Formula & Space group & Case & Theory & Remark & Result & measured \\
\hline
cubic LaSb (100)/orthorhombic BiVO4 (010) interface & - & - & r2SCAN+rVV10 with HSE06 band edges & this method failed a lab check: a barrier's change between two metals on one substrate & hole barrier 3.24 eV & - \\
NiC4O4·4H2O & C2/c & - & r2SCAN+U+rVV10 & - & electrons per atom (filled shells, O 2p) 4.9; band centre from the valence band top (filled shells, O 2p) -4.86 eV & - \\
MnNiRhIn intermetallic & F-43m & - & r²SCAN & - & magnetic moment 1.3 μB/atom & - \\
niobium iron boride (NbFe2B2) & I4/mmm & - & r²SCAN & - & states at the Fermi level per eV per atom of its element (Nb 4d) 0.54; states at the Fermi level per eV per atom of its element (Fe 3d) 0.55; states at the Fermi level per eV per atom of its element (B 2p) 0.12 & - \\
NpIBrF & R3m & - & r2SCAN+rVV10 & - & energy above hull 0.0 meV/atom; cohesive energy 4.74 eV/atom; density 6.85 g/cm³; formation energy with spin-orbit coupling -2.486 eV/atom & - \\
c-silicon & - & substitutional Bi atom next to a substitutional Se atom (Bi_Si–Se_Si) & r²SCAN & - & binding energy (positive if they attract) (Bi_Si(+1) + Se_Si(0) → Bi_Si–Se_Si(+1)) 0.78 eV & - \\
wurtzite ZnS & P63mc & F on S's site, in the growth that favours it most & r2SCAN with HSE06 band edges & further charges may be stable & formation energy with Fermi level in mid gap 1.05 eV & - \\
La2O6Se & C2/c & 600 K & r²SCAN & - & lattice thermal conductivity 2.0 W/(m K); isotopically pure lattice thermal conductivity 2.0 W/(m K); lattice thermal conductivity in 100 nm grains 1.8 W/(m K); lattice thermal diffusivity 0.76 mm²/s; isochoric heat capacity 2.66 MJ/(m³ K); heat capacity weighted anharmonic linewidth percent of frequency 4.6 & - \\
Ba2SrWO6 & Fm-3m & on the lattice of Ba2SrSeO6 & DD-r2SCANH & - & computed band gap 5.4 eV & - \\
Mg2AuSn & P4/mmm & - & r2SCAN+SOC & doubtful & density of states within about 0.2 eV of the Fermi level 0.286 states/eV per atom & - \\
titanium diselenide & R-3m & (0001) in-plane biaxial strain of +2.4%, no out-of-plane cell relaxation & rev-vdW-DF2 & - & computed band gap 0.0 eV & unstrained TiSe2 (P-3m1): band gap 0.07 eV \\
Mn2FeCo2IrAl2 & P-4m2 & - & r²SCAN & - & electrons per atom (filled shells, Mn 3d) 5.7; band centre from the Fermi level (filled shells, Mn 3d) -2.64 eV; electrons per atom (filled shells, Fe 3d) 6.9; band centre from the Fermi level (filled shells, Fe 3d) -2.40 eV; electrons per atom (filled shells, Co 3d) 7.9; band centre from the Fermi level (filled shells, Co 3d) -1.98 eV & - \\